{"compound": "MoWO6", "space_group": "Pc, #7", "method": "DFT (r2SCAN)", "calculated least direct gap [eV]": 2.18}
{"compound": "Hf2SSe3", "space_group": "P-3m1", "system": "sheet, 1 layer", "method": "PET-OMat-S+D3(BJ) (machine-learned potential)", "cleavage energy [J/m²]": 0.41}
{"compound": "dibismuth tritelluride (Bi2Te3)", "space_group": "P63/mmc, #194", "system": "spin polarisation off", "method": "r2SCAN+rVV10", "shear modulus [GPa]": 13, "Young's modulus [GPa]": 34, "experiment": "Bi2Te3 (R-3m): shear modulus 18 GPa (polycrystal, 300 K, resonant ultrasound), Young's modulus 32 GPa"}
{"compound": "Fe11CaO16", "space_group": "P-4m2, #115", "method": "hybrid DFT (HSE06)", "volume [Å³ per atom]": 11.0}
{"compound": "Rh2HgS4", "space_group": "Fd-3m, #227", "method": "DFT (r2SCAN)", "energy of formation [eV per atom]": -0.54}
{"compound": "CsSiPTe", "space_group": "Cc, #9", "method": "r2SCAN+rVV10", "density [g/cm³]": 3.77, "energy above competing phases [meV/atom]": 126, "cohesive energy [eV/atom]": 3.45}
{"compound": "GaCsH4", "space_group": "P42/nmc, #137", "method": "DFT (r2SCAN)", "net moment [μB per atom]": 0.00}
{"compound": "Bi2Au3Y3Sb2", "space_group": "I213, #199", "method": "DFT (r2SCAN)", "calculated least direct gap [eV]": 0.73}
{"compound": "scheelite-type thorium orthogermanate", "system": "(001) plane strained biaxially by +0.75%", "method": "DFT-PBEsol", "static permittivity": 20.1}
{"compound": "CrMnO3", "space_group": "Pbcn, #60", "method": "DFT (r2SCAN)", "largest atomic moment [μB]": 3.14, "magnetisation [T]": 0.00, "lead of parallel spins over the best other order [meV per magnetic atom]": -47.9}
{"compound": "half-Heusler ZrNiSn", "space_group": "F-43m", "method": "DFT (r2SCAN)", "density [g/cm³]": 7.81, "cohesive energy [eV/atom]": 5.29, "experiment": "density 7.81 g/cm³ (MgAgAs type, X-ray density, X-ray powder diffraction)"}
{"compound": "Fe2Nb2SbAs", "space_group": "P-4m2, #115", "method": "DFT (LDA)", "volume [Å³ per atom]": 15.7}
{"compound": "1T-MnLi2O2", "system": "oxygen-site nitrogen, 25% N doping", "method": "LAK", "net spin moment of the cell [μB]": 9, "largest spin moment on one atom [μB]": 4.494}
{"compound": "GaRh", "space_group": "P213, #198", "method": "DFT-PBEsol", "bulk modulus [GPa]": 196}
{"compound": "Sn2AuCu", "space_group": "P-3m1, #164", "method": "DFT (r2SCAN)", "resistivity at 300 K of a square wire 8 nm wide in r2SCAN [μΩ cm]": 19.6}
{"compound": "Nb3HfN4", "space_group": "P-6m2, #187", "method": "PET-MAD-S 1.6 (machine-learned potential)", "remark": "without LO-TO splitting", "top optical phonon [cm⁻¹]": 680}
{"compound": "ZnGeP2", "space_group": "Pmc21", "method": "r2SCAN, averaged at 300 K", "mean hole mass [mₑ]": 0.38, "experiment": "ZnGeP2 (chalcopyrite, I-42d): hole mass 0.5 m_e"}
{"compound": "hexagonal trilithium phosphide", "space_group": "P63/mmc, #194", "system": "(11-20) plane strained biaxially by +2%, remaining dimensions unchanged", "method": "DFT (LDA)", "mean electron mass [electron masses]": 0.30}
{"compound": "GaK3P2", "space_group": "Ibam, #72", "method": "DFT (r2SCAN)", "calculated band gap [eV]": 1.23}
{"compound": "AcBiO2Se", "space_group": "Cm", "method": "r2SCANh", "volume [Å³ per atom]": 21.4}
{"compound": "SbAsP2Se6", "space_group": "Cm", "system": "no spin", "method": "vdW-DF-cx", "density [g/cm³]": 5.21}
{"compound": "MgIn2SiP4", "space_group": "I-42m", "method": "DFT (r2SCAN)", "net moment [μB per atom]": 0.00}
{"compound": "Heusler Ga2IrLi", "method": "DFT-PBEsol", "remark": "without LO-TO splitting", "top optical phonon [cm⁻¹]": 384}
{"compound": "4Hc-tantalum(IV) selenide", "system": "atomically thin sheet, 4 monolayers", "method": "PBE+D3(BJ)", "cleavage energy [J/m²]": 0.60}
{"compound": "BaBi2O6", "space_group": "P-31m", "method": "derived from G₀W₀@HSE06", "widening of HSE06's gap by G0W0 [eV]": 0.82}
{"compound": "ZrCsBr3", "space_group": "P-6m2, #187", "method": "r2SCAN+rVV10", "largest atomic moment [μB]": 0.53, "magnetisation [T]": 0.00, "lead of parallel spins over the best other order [meV per magnetic atom]": -5.4}
{"compound": "BiAgCa2S4", "space_group": "P2/c, #13", "method": "DFT (r2SCAN)", "net moment [μB per atom]": 0.00}
{"compound": "VCo2B6", "space_group": "P6/mmm", "method": "DFT (r2SCAN)", "largest atomic moment [μB]": 1.64, "magnetisation [T]": 0.00, "size of the spin polarisation at Fermi level [%]": 0.0, "lead of parallel spins over the best other order [meV per magnetic atom]": -136}
{"compound": "GeSSe", "space_group": "P2/m", "system": "sheet, 4 layers", "method": "PBE+D3(BJ)", "cleavage energy [J/m²]": 0.38}
{"compound": "Ni5CuGe2", "space_group": "P4/mmm", "method": "DFT (r2SCAN)", "energy of formation [eV per atom]": -0.19}
{"compound": "BaPdGe3", "space_group": "I4mm", "method": "DFT (r2SCAN)", "net moment [μB per atom]": 0.00}
{"compound": "Ti2Fe3Si", "space_group": "P63/mmc", "system": "no spin", "method": "DFT (r2SCAN)", "density [g/cm³]": 6.62, "cohesive energy [eV/atom]": 4.88, "states at Fermi level [per eV per atom]": 1.61}